Computed values

r2SCAN gives BiAu3K3Sb (R3m, No. 160) a net magnetic moment μ of 0.00 μB per atom.
PBEsol+D3(BJ) gives Al2InP3 (P3m1, No. 156) a conduction-band effective mass of 0.34 m₀.
Measurements on FeAs2 (Pnnm) at ambient pressure find a volume of 15.24 Å³/atom (diffraction). rev-vdW-DF2 gives iron diarsenide (Pnnm, No. 58) (under an applied pressure of 10 GPa) an average volume per atom of 14.5 A^3/atom.
PBEsol predicts that Al2Ba3Si2 (Immm, No. 71) has an electrical resistivity at 300 K of 112.4 micro-ohm cm.
Experiment gives unstrained NiScSb (F-43m) a band gap of 0.38 eV (Arrhenius fit of resistivity). GW (G0W0@PBE) predicts that half-Heusler NiScSb (F-43m, No. 216) ((001) biaxial strain, ε = +0.75%) has a computed band gap of 0.60 eV.
r2SCAN predicts that fluorite-type ScH2 (Fm-3m) has an electrical resistivity at 300 K of 14.9 micro-ohm cm.
mBJ gives rocksalt barium monotelluride ((110) biaxial strain, ε = +1%) (remark: doubtful) a conduction-band effective mass of 0.43 m₀.
HSE06 gives AlInAg2Se4 (P2221, No. 17) a computed band gap of 1.57 eV.
Experimentally, bulk GaSb (ZnS type, F-43m) has a band gap of 0.7 eV (298 K). LDA gives a (1 1 0)-oriented surface of gallium(III) antimonide-I (8.6-Å-thick slab) a computed band gap of 0.45 eV.
PBE predicts that WHf2O7 (C2221, No. 20) has a crystallographic density Dx of 7.51 g/cc, an energy relative to competing phases of 28 meV/atom and a cohesive energy Ec of 7.23 eV atom⁻¹.
r2SCAN predicts that GaPt3 (P4/mmm, No. 123) has a crystallographic density Dx of 18.25 g/cc, an energy relative to competing phases of 110 meV/atom, a cohesive energy Ec of 5.34 eV atom⁻¹ and a density of states at the Fermi energy of 0.43 per eV per atom.
PBE gives YSbTe (P4/nmm) a crystallographic density Dx of 6.59 g/cc, an energy relative to competing phases of -50 meV/atom, a cohesive energy Ec of 4.22 eV atom⁻¹ and a density of states at the Fermi energy of 0.257 per eV per atom.
PBE predicts that hexagonal La2O2S (P-3m1) (+2.4% biaxial strain in the (0001) plane) has a conduction-band effective mass of 1.09 m₀.
When Nb2O5 (C2/c) is measured, the volume is 11.91 Å³/atom (diffraction). r2SCAN predicts that B-diniobium pentoxide (C2/c, No. 15) has an average volume per atom of 12.1 A^3/atom.
PBE predicts that AuCu3-type In3Sc (Pm-3m, No. 221) has a density of states N(E) averaged over approximately EF ± 0.2 eV of 0.499 states/eV per atom and a Fermi velocity averaged over the Fermi surface of 6.149 10⁵ m/s.
r2SCAN+D3(BJ) gives SrBaCl4 (P4/mmm, No. 123) a conduction-band effective mass of 0.72 m₀.